Simulation summary

According to r2SCAN, intermetallic CaNi2Ga2 (space group P4/nmm) has a hyperbolic spectral bandwidth Δ(ħω) of 0.00 eV and an absorptive part ε2 of the interband dielectric function averaged from 800 to 2500 nm of 43.
According to PBEsol, francium lutetium selenide (FrLuSe2) (space group R-3m) (+1.6% biaxial strain in the (10-10) plane) (remark: without LO-TO splitting) has a highest phonon wavenumber at q = 0 (without LO–TO splitting) of 165 cm-1.
At the r2SCAN level, Ca2ZnO2I2 (space group C2/m) shows an onset energy of strong light absorption (abs. coeff. 10/μm) of 4.621 eV, a 589 nm reflectivity of 13.16 %, a refractive index at 589 nm of 2.139, an Im(ñ) at 589 nm of 0.000, a refractive index at 193 nm of 2.514 and an Im(ñ) at 193 nm of 1.530.
At the QSGW with the vertex level, wolframite-type indium orthotantalate (on the r2SCAN structure) shows a calculated energy gap of 6.52 eV.
According to r²SCAN+U, Na2WMoO6 (space group P21/c) has an absolute local spin moment on Mo including SOC of 1.00 μ_B.
At the HSE06 level, Ba2BiSbO6 (space group R-3) shows a calculated energy gap of 2.87 eV.
In experiments on MnAs (P63/mmc), the bulk modulus is 28.8 GPa (single crystal, Reuss value from compliances measured by Dörfler and Bärner). According to r2SCAN, alpha-manganese monoarsenide (space group P63/mmc) has a bulk elastic modulus of 70 GPa.
According to r2SCAN, barium molybdenum technetium oxide (Ba4Mo3TcO12) (space group Im-3m) has a mean atomic volume of 13.3 Å3/atom.